Computed values

Within DFT-PBE, CaF2-type nickel disilicide ([001]–[110] shear strain: +4.5%) is found to have a lowest optical phonon frequency at Γ (imaginary shown as negative) of 278.1 cm⁻¹.
Within DFT-PBEsol, rutile-type rhodium dioxide (in the unit cell of IrO$_2$) is found to have a lowest optical phonon frequency at Γ (imaginary shown as negative) of 167.1 cm⁻¹, an ab-plane electron-phonon resistivity at room temperature of 10.25 micro-ohm cm, a phonon-limited resistivity along the c axis at room temperature of 13.04 micro-ohm cm, a λ$_{ep}$ of 0.171 and an electron mean free path at room temperature of 11.28 nm. In the lab, RhO2 (P42/mnm) shows a resistivity of 80 μΩ cm (film, 295 K).
Mg$_2$O$_6$SiZr [R3] was studied in MACE-MPA-0 (machine-learned potential), where its lowest optical phonon frequency at Γ (imaginary shown as negative) equals 193.4 cm⁻¹.
A 2D sheet of Sb$_2$SnTe$_4$ (under an in-plane biaxial strain of -0.8%) was studied in DFT-PBE, where its lowest optical phonon frequency at Γ (imaginary shown as negative) equals 30.59 cm⁻¹.
Al$_5$NbTaTi [P4/mmm] was studied in PET-OMAD-S (machine-learned potential), where its lowest optical phonon frequency at Γ (imaginary shown as negative) equals 131.7 cm⁻¹.
α-germanium monotelluride ((0001) biaxial strain, ε = -2%) was studied in PET-OMAD-S (machine-learned potential), where its lowest optical phonon frequency at Γ (imaginary shown as negative) equals 95.34 cm⁻¹.
Within DFT (r2SCAN), tetragonal barium peroxide ((001) biaxial strain, ε = -2.4%) is found to have a lowest optical phonon frequency at Γ (imaginary shown as negative) of 172.0 cm⁻¹.
Al$_4$TaW [P4/mmm] was studied in PET-MAD-S 1.6 (machine-learned potential), where its lowest optical phonon frequency at Γ (imaginary shown as negative) equals 113.5 cm⁻¹.
Within DFT-PBEsol, titanium diboride [P6/mmm] (in the unit cell of ZrB$_2$) is found to have a lowest optical phonon frequency at Γ (imaginary shown as negative) of 332.6 cm⁻¹.
Within DFT-PBEsol, N$_2$Sr$_2$Zn [I4/mmm] is found to have a lowest optical phonon frequency at Γ (imaginary shown as negative) of 110.2 cm⁻¹, an average lattice thermal conductivity at room temperature of 6.414 W/mK, a phonon thermal conductivity κ$_{ph}$ in the plane normal to c at room temperature of 5.816 W/mK, a lattice thermal conductivity κ$_L$ along c at room temperature of 7.611 W/mK and an orientation-averaged phonon thermal conductivity at room temperature for isotopically pure material of 6.565 W/mK.
fluorite-type cobalt disilicide (uniaxial ε_[110] = +2%, ε$_⊥$ = 0) was studied in DFT-PBEsol, where its lowest optical phonon frequency at Γ (imaginary shown as negative) equals 317.5 cm⁻¹, its λ$_{ep}$ equals 0.396 and its electron mean free path at room temperature equals 10.06 nm.
zinc-blende beryllium sulphide [F$\bar{4}$3m] (under uniaxial strain of -3% in the [111] direction) was studied in DFT-PBEsol, where its lowest optical phonon frequency at Γ (imaginary shown as negative) equals 586.0 cm⁻¹.
HfNbSi2 [R-3m] was studied in DFT-PBEsol, where its lowest optical phonon frequency at Γ (imaginary shown as negative) equals 139.9 cm⁻¹, its ab-plane electron-phonon resistivity at room temperature equals 43.63 micro-ohm cm, its phonon-limited resistivity along the c axis at room temperature equals 72.88 micro-ohm cm, its λ$_{ep}$ equals 0.759 and its electron mean free path at room temperature equals 2.870 nm.
Within DFT-PBEsol, NScTi$_2$ [P6$_3$/mmc] is found to have a lowest optical phonon frequency at Γ (imaginary shown as negative) of 58.56 cm⁻¹, an ab-plane electron-phonon resistivity at room temperature of 77.14 micro-ohm cm, a phonon-limited resistivity along the c axis at room temperature of 69.19 micro-ohm cm, a λ$_{ep}$ of 0.648 and an electron mean free path at room temperature of 2.245 nm.
Within vdW-DF-C09, hexagonal close-packed rhenium ((10$\bar{1}$0) biaxial strain, ε = +1.5%) is found to have a lowest optical phonon frequency at Γ (imaginary shown as negative) of 82.04 cm⁻¹.
In$_3$Lu [Pm$\bar{3}$m] was studied in DFT (r2SCAN), where its lowest optical phonon frequency at Γ (imaginary shown as negative) equals 88.23 cm⁻¹, its λ$_{ep}$ equals 0.496 and its electron mean free path at room temperature equals 10.07 nm.
Al$_2$Mg [P$\bar{3}$m1] was studied in PET-OMat-S (machine-learned potential), where its lowest optical phonon frequency at Γ (imaginary shown as negative) equals 121.9 cm⁻¹.
2H-silicon ([1$\bar{1}$00]–[11$\bar{2}$0] shear strain: +2.25%) was studied in GFN1-xTB (tight binding), where its lowest optical phonon frequency at Γ (imaginary shown as negative) equals 90.14 cm⁻¹.
β-tin [I4$_1$/amd] ((001) biaxial strain, ε = -2.4%) was studied in GFN1-xTB (tight binding), where its lowest optical phonon frequency at Γ (imaginary shown as negative) equals -52.01 cm⁻¹.
Within PET-OMat-S (machine-learned potential), CuIrNb$_2$ [Pmm2] is found to have a lowest optical phonon frequency at Γ (imaginary shown as negative) of 49.16 cm⁻¹.
Mo$_2$W [P$\bar{3}$m1] (uniaxial ε_[0001] = +3%, ε$_⊥$ = 0) was studied in EAM (force field), where its lowest optical phonon frequency at Γ (imaginary shown as negative) equals 159.3 cm⁻¹.
InAl2 [I4/mmm] (at 4 GPa) was studied in PET-OMAD-S (machine-learned potential), where its lowest optical phonon frequency at Γ (imaginary shown as negative) equals 60.02 cm⁻¹.
alpha-gallium (pressure: 10 GPa) was studied in DFT-PBE, where its lowest optical phonon frequency at Γ (imaginary shown as negative) equals 85.76 cm⁻¹.
Within PET-OMat-S (machine-learned potential), AuCu I ((001) biaxial strain, ε = +0.5%) is found to have a lowest optical phonon frequency at Γ (imaginary shown as negative) of 149.3 cm⁻¹.
Within MACE-MPA-0 (machine-learned potential), NiCuAl [P3m1] is found to have a lowest optical phonon frequency at Γ (imaginary shown as negative) of 107.0 cm⁻¹.
AlB2-type magnesium diboride (-2.4% biaxial strain parallel to (11$\bar{2}$0), zero out-of-plane strain) was studied in DFT-PBEsol, where its lowest optical phonon frequency at Γ (imaginary shown as negative) equals 364.4 cm⁻¹, its λ$_{ep}$ equals 0.549 and its electron mean free path at room temperature equals 22.82 nm. Measurements on unstrained MgB2 (P6/mmm) find an electron–phonon coupling constant of 0.9 (by McMillan's formula, from measured Tc and average phonon energy, mu* = 0.1 assumed).
L12 trinickel silicide was studied in GFN1-xTB (tight binding), where its lowest optical phonon frequency at Γ (imaginary shown as negative) equals -43.26 cm⁻¹.
hexagonal cadmium sulphide was studied in DFT-PBEsol, where its lowest optical phonon frequency at Γ (imaginary shown as negative) equals 43.17 cm⁻¹.
HgPb$_2$Te$_3$ [P$\bar{3}$m1] was studied in PET-OMat-S (machine-learned potential), where its lowest optical phonon frequency at Γ (imaginary shown as negative) equals 22.37 cm⁻¹.
Mg3STe2 [I-4m2] was studied in PBEsol+D3, where its lowest optical phonon frequency at Γ (imaginary shown as negative) equals 45.76 cm⁻¹.
As$_2$BaPb$_2$ [P$\bar{3}$m1] was studied in PET-OMAD-S (machine-learned potential), where its lowest optical phonon frequency at Γ (imaginary shown as negative) equals 52.20 cm⁻¹.
ClO$_3$Rb [R3m] was studied in DFT-PBEsol, where its lowest optical phonon frequency at Γ (imaginary shown as negative) equals 74.26 cm⁻¹.